First-principles data

According to DFT-r2SCAN, rhombohedral AgHf₄N₃ (R3̄m) has a magnetic moment per atom of 0.00 μB per atom.
At the DFT-r2SCAN level, triclinic Li₃MnFe₄O₈ (P1) shows an enthalpy of formation of -1.80 eV/atom.
According to r2SCAN+rVV10, orthorhombic vanadium(III) oxyfluoride (VOF) (Ama2) has an enthalpy of formation of -2.99 eV/atom.
At the DFT-r2SCAN level, cubic silver(I) molybdate (Ag₂MoO₄) (Fd3̄m) shows an enthalpy of formation of -1.32 eV/atom. As measured, Ag2MoO4 (Fd-3m) has a formation enthalpy of -838.2 kJ/mol (powder, 298.15 K, solution calorimetry).
At the r2SCAN+rVV10 level, SrRhSi (P4/nmm) shows a mass density of 4.99 g cm⁻³, an E_hull (compound itself excluded from the hull) of -15 meV per atom, an E_coh per atom of 5.03 eV/atom and a total DOS at the Fermi energy of 0.43 per eV per atom.
At the DFT-r2SCAN level, rock-salt LiCl (Fm-3m) (+3% biaxial strain in the (110) plane) shows a mean atomic volume of 17.2 Å³/atom. In the lab, unstrained LiCl (Fm-3m) shows a volume of 17.00 Å³/atom (diffraction).
At the DFT-r2SCAN level, wolframite-type MgWO4 (P2/c) shows a mass density of 6.89 g cm⁻³, an E_hull (compound itself excluded from the hull) of -116 meV per atom and an E_coh per atom of 6.16 eV/atom. When it is measured, the density is 6.89 g/cm³.
At the DFT-PBEsol level, AlB2-type zirconium diboride shows a ρλ along the c-axis of 24.61 10⁻¹⁶ Ω m².
At the r2SCAN+rVV10 level, MnCoSi2 (P21) shows a magnetic moment per atom of 0.51 μB per atom.
According to DFT-r2SCAN, trigonal LiAlP₂S₆ (P312) has a mass density of 2.39 g cm⁻³, an E_hull (compound itself excluded from the hull) of 29 meV per atom and an E_coh per atom of 3.71 eV/atom.
According to optB86b-vdW, orthorhombic Fr₂PtTe₂ (Immm) has a mass density of 7.67 g cm⁻³ and an E_hull (compound itself excluded from the hull) of -41 meV per atom.
At the PET-OMAD-S (machine-learned potential) level, purple plague (AuAl₂) (Fm3̄m) shows a mean atomic volume of 18.0 Å³/atom. In experiments on it, the volume is 18.00 Å³/atom (diffraction).
According to DFT-r2SCAN, monoclinic AgBi₂S₃Cl (P2₁/m) has a mass density of 6.59 g cm⁻³, an E_hull (compound itself excluded from the hull) of 0 meV per atom and an E_coh per atom of 3.04 eV/atom.
At the PET-OMAD-S (machine-learned potential) level, tetragonal YAu₂ (I4/mmm) (on the lattice of ScAu2) shows a lowest q = 0 optical phonon frequency ν_opt (minus sign if imaginary) of 116.3 cm-1.
According to DFT-r2SCAN, rocksalt scandium arsenide (Fm3̄m) (+2.4% biaxial strain in the (001) plane, other dimensions held) has a lowest q = 0 optical phonon frequency ν_opt (minus sign if imaginary) of 198.3 cm-1, an ab-plane electron-phonon resistivity at 300 K of 24.24 micro-ohm cm, a c-axis ρe-ph at 300 K of 21.07 micro-ohm cm, a total EPC strength λ of 0.106 and an electron mean free path at 300 K of 27.30 nm. When unstrained ScAs (Fm-3m) is measured, the resistivity is 219 μΩ cm (powder, 300 K, four-lead).
According to DFT-r2SCAN, orthorhombic YAu₃ (Pmmn) has an enthalpy of formation of -0.76 eV/atom.
At the PBE+U level, Ag(100)|NiO|NiO|NiO at +1.2% strain shows a WF of 3.64 eV, an ordering energy E_order of 68.8 meV, a film stress–thickness product of 1.15 N/m and a work of separation (WoS) of 0.496 J/m^2.
According to DFT-PBE, CrB-type CaSi (Cmcm) (at 4 GPa) has a mean atomic volume of 22.3 Å³/atom. Measurements on CaSi (Cmcm) at ambient pressure find a volume of 24.22 Å³/atom (diffraction).
According to r2SCAN+rVV10, orthorhombic CaAgSb (Pnma) has a magnetic moment per atom of 0.00 μB per atom.
At the r2SCAN+U+rVV10 level, rhombohedral Cr₄Ge₃F₂₄ (R3̄) shows an enthalpy of formation of -2.81 eV/atom.
According to DFT-PBE, cubic rubidium bromide (RbBr) (Fm3̄m) (on the lattice of RbI) has a B0 of 4 GPa. When unstrained RbBr (NaCl structure, Fm-3m) is measured, the bulk modulus is 13.24 GPa (ultrasonic).
According to PBE0@PBE, a (100)-oriented surface of polar orthorhombic zirconium dioxide (7.9 Å film) (remark: doubtful: a label or description may not fit the structure that was computed) has a conduction band minimum below the vacuum level of 2.66 eV. As measured, ZrO2 (phase not stated) has a surface electron affinity of 2.4 eV.
According to DFT-r2SCAN, orthorhombic Na₂VTeO₆ (Ima2) has a mass density of 4.16 g cm⁻³, an E_hull (compound itself excluded from the hull) of 102 meV per atom and an E_coh per atom of 4.47 eV/atom.
At the optB86b-vdW level, Pb3Se2Br2 (R-3m) shows a mass density of 7.03 g cm⁻³ and an E_hull (compound itself excluded from the hull) of 20 meV per atom. In the lab, Pb3Se2Br2 (cubic) shows a density of 7.707 g/cm³ (X-ray density).